Calculated properties

crystal  space group  system  measured  method  result
cubic EuAu2In  Fm-3m  -  -  DFT-PBE  D_calc 11.84 g/cm^3; energy relative to competing phases 14 meV atom⁻¹; cohesive energy 3.21 eV/atom; DOS(EF) 0.85 per eV per atom
LiTlO2  I41/amd  element: Li  -  PBEsol, harmonic  minimum PBEsol ω_opt at Γ (< 0 if imaginary) 37 cm⁻¹; PBEsol maximum zone-center phonon frequency without the nonanalytic term 443 cm⁻¹; min ωph(q) over cell-doubling q (PBEsol, < 0 if imaginary) -17 cm⁻¹; maximum phonon frequency (PBEsol) 524 cm⁻¹
trigonal NaLiGeF6  P312  -  -  r²SCANh  calculated band gap 8.6 eV
triclinic RbGeTaS5  P-1  -  -  r²SCAN+rVV10  formation energy -1.0 eV/atom
TaReTe4  Pc  -  -  r²SCAN+rVV10  D_calc 9.24 g/cm^3; cohesive energy 4.65 eV/atom
rutile SnO2  P42/mnm  -  thermal conductivity = 30.3 W/(m K) (ceramic, 311 K, 98% SnO2, bulk density 6.62 g/cm3), thermal conductivity = 55 W/(m K) (rutile, in the basal plane), thermal conductivity = 98 W/(m K) (along c, 300 K)  PET-MAD-S 1.6 (machine-learned potential)  lattice thermal conductivity at 300 K, averaged over x, y and z 42.86 W/mK; in-plane (⊥ c) lattice thermal conductivity at 300 K 36.07 W/mK; c-axis lattice thermal conductivity at 300 K 56.44 W/mK; mean phonon thermal conductivity κph at 300 K, excluding phonon-isotope scattering 45.46 W/mK
Ca12Ni3Ga4  R3  -  -  DFT (r2SCAN)  D_calc 2.88 g/cm^3; energy relative to competing phases 103 meV atom⁻¹; cohesive energy 2.85 eV/atom
hexagonal Hg3AsS4Br  P63mc  -  -  hybrid DFT (HSE06)  calculated direct gap Eg^dir 2.57 eV
trigonal Eu3(PO4)2  P-3m1  -  -  DFT (r2SCAN)  mean atomic volume 14 A^3/atom
orthorhombic KAuTe  Pmma  -  KAuTe (P63/mmc): volume = 30.36 Å³/atom (diffraction)  DFT (r2SCAN)  mean atomic volume 36 A^3/atom
monoclinic Ag2HgP2  C2/m  -  -  r²SCAN+rVV10  D_calc 7.61 g/cm^3; cohesive energy 2.79 eV/atom; DOS(EF) 0.043 per eV per atom
orthorhombic LiCa2LuSe4  Cmmm  -  -  r²SCAN+rVV10  formation energy -2.1 eV/atom
rhombohedral Ta2Mo3  R-3m  -  Mo0.6Ta0.4 (alloy, Im-3m): resistivity = 21.2 μΩ cm (273 K, dc four-probe)  DFT-PBEsol  room-temperature resistivity 6 micro-ohm cm
trigonal LaCrTeO6  P-31c  -  -  r²SCAN+rVV10  D_calc 5.76 g/cm^3; energy relative to competing phases -24 meV atom⁻¹; cohesive energy 5.46 eV/atom
monoclinic Mn2Mo3O11  C2  -  -  r²SCAN+U  net magnetic moment μ 0.0 μB per atom
TaCuZn  Imma  -  -  DFT-PBE  formation energy 0.0 eV/atom